According to r2SCAN+U, AcMo(PO4)2 (P-3) has a total magnetic moment per atom of 0.25 μB per atom.
At the r2SCAN+U+rVV10 level, Tl₃NiCl₆ (P2₁/c, no. 14) shows a mean Bader effective charge QB of Tl of 0.87 e, a mean Bader effective charge QB of Ni of 1.15 e and a mean Bader effective charge QB of Cl of -0.63 e.
According to DFT (r2SCAN), TmPdGa₂ (Cmcm, no. 63) has a shortest Ga–Ga bond length of 2.57 Å, a NN Pd–Ga separation of 2.62 Å and a NN Tm–Pd separation of 2.88 Å.
At the DFT (r2SCAN) level, MgMn2AlGe2 (P4mm) shows a maximum local spin magnetic moment μ_spin within a sphere of 3.46 Bohr magnetons, an average spin splitting in the highest 1 eV of occupied states of 0.181 eV, an avg. spin splitting (CBM to CBM + 1 eV) of 0.15 eV, a max. current spin polarization P_max of 15 % and a stabilization energy of the best altermagnetic state over the best competing magnetic state of 25 meV per magnetic atom.
According to r2SCAN+U, Rb₂K₃PuO₆ (C2/m, no. 12) has a 5f-projected electron count per Pu site in the occupied bands of 4.7, a centroid of the occupied Pu 5f PDOS (E_VBM = 0) of -1.42 eV, a 2p-projected electron count per O site in the occupied bands of 4.8 and a centroid of the occupied O 2p PDOS (E_VBM = 0) of -1.33 eV.
At the DFT (r2SCAN) level, Mn₂BiTe (P6̄m2, no. 187) shows a free-carrier plasma frequency of 2.49 eV, a root-mean-square Fermi velocity of 4.70 ×10⁵ m/s, a ρλ of 41.8 ×10⁻¹⁶ Ω m², an ωp,min of 1.29 eV, a largest principal value of ωp of 2.90 eV and a resistivity–mean free path product along the best axis of 31.2 ×10⁻¹⁶ Ω m².
When LiCrO2 (R-3m) is measured, the ordered moment is 2.68 μB (for Cr, give or take 0.13). At the hybrid DFT (HSE06) level, lithium chromite (Cmcm, no. 63) shows a maximum zone-centre vibrational frequency of the computational cell of 697.0 cm^-1 and a highest spin moment of any atom of 2.577 Bohr magnetons.
At the DFT (PBEsol) level, HgPb₃S₂Se₂ (Pmm2, no. 25) shows a softest optical mode frequency at q = 0 (negative if unstable) of 14.77 cm^-1.
According to r2SCAN+rVV10 with HSE06 band edges, Fm-3m NaF(100) on P21/c TaON(11-1) has a valence band lineup (NaF measured from TaON) of -2.77 eV and a conduction band lineup (NaF measured from TaON) of 2.99 eV.
According to DFT (r2SCAN), La2HfVN5 (Cmc21) has a NN V–N separation of 1.73 Å, a NN Hf–N separation of 2.03 Å and a NN La–N separation of 2.52 Å.
At the hybrid DFT (HSE06) level, TiI₂Cl (Cmcm, no. 63) shows a magnitude of the largest Ti magnetic moment within atomic spheres of 0.77 Bohr magnetons.
According to r2SCAN+rVV10, C₁₀H₁₇N₃O₆ (P1̄, no. 2) has an energy above the ground-state hull of 366 meV per atom, an energy of cohesion of 4.38 eV per atom and a density ρ of 1.45 g/cm³.
According to DFT (r2SCAN), Sr₂Pd₄GaSn₃ (P4̄m2, no. 115) has a modulus of the gallium nuclear quadrupole coupling e²Qq/h of 6.37 MHz and a maximum gallium nuclear quadrupole resonance (NQR) frequency of 3.19 MHz.
At the PET-OMAD-S (machine-learned potential) level, MoSn₂ (P6₂22, no. 180) shows a volume of 20.3 A^3/atom.
At the r2SCAN+rVV10 with HSE06 band edges level, La on Ba's site in BaYCuSe3 (Cmcm) (in the growth that favours it most) (remark: further charges may be stable) shows a formation energy at the VBM for charge state +1 of -0.71 eV and a formation energy at the VBM for charge state 0 of 1.03 eV.
At the r2SCAN with HSE06 band edges level, Be on B's site in K2Zr(BO3)2 (R-3m) (remark: further charges may be stable) shows an acceptor ionization energy (0/−) of 1.06 eV and a (0/−) thermodynamic transition level below the conduction band edge of 4.24 eV.
According to DFT (r2SCAN), FeHfTe₂ (P3m1, no. 156) has a shear modulus of 14 GPa and an E-modulus of 35 GPa.
At the r2SCAN+rVV10 level, CsAgUS₃ (Cmcm, no. 63) shows an average QTAIM atomic volume of Cs of 36.1 Å³, an average QTAIM atomic volume of Ag of 19.3 Å³, an average QTAIM atomic volume of U of 19.6 Å³ and an average QTAIM atomic volume of S of 29.5 Å³.
According to DFT (r2SCAN), Hg₅SeTe₄ (I4̄m2, no. 119) (in the unit cell of Cd₅SeTe₄) has a theoretical energy band gap of 0.00 eV.
At the r2SCAN+U level, Mg₄NiO₅ (Ama2, no. 40) shows a formation energy from the elements of -2.62 eV per atom.
At the DFT (r2SCAN) level, CoGe₄As₂ (P3̄m1, no. 164) shows a volume of 21.8 A^3/atom.
At the r2SCAN with HSE06 band edges level, an Al antisite on the In site (Al_In) in InAl₃N₄ (Cm, no. 8) (μi fixed by the host's decomposition phases) (remark: Its formation energy is below zero at every Fermi level, so either the crystal takes up this defect in bulk, or a competing phase that would limit it isn't listed) shows a formation energy at the VBM for charge state 0 of -0.70 eV.
At the optB88-vdW level, Cd₃Ga₃Te₂SeI₃ (P31m, no. 157) shows a volume of 33.2 A^3/atom.
At the DFT (r2SCAN) level, a self-trapped electron in Rb₂MoO₂F₄ (Ama2, no. 40) shows a trapping energy of 1.09 eV, an energy level below the conduction band minimum of 2.29 eV, a distortion energy E_dist of 1.20 eV and a hopping energy barrier E_hop of 0.28 eV.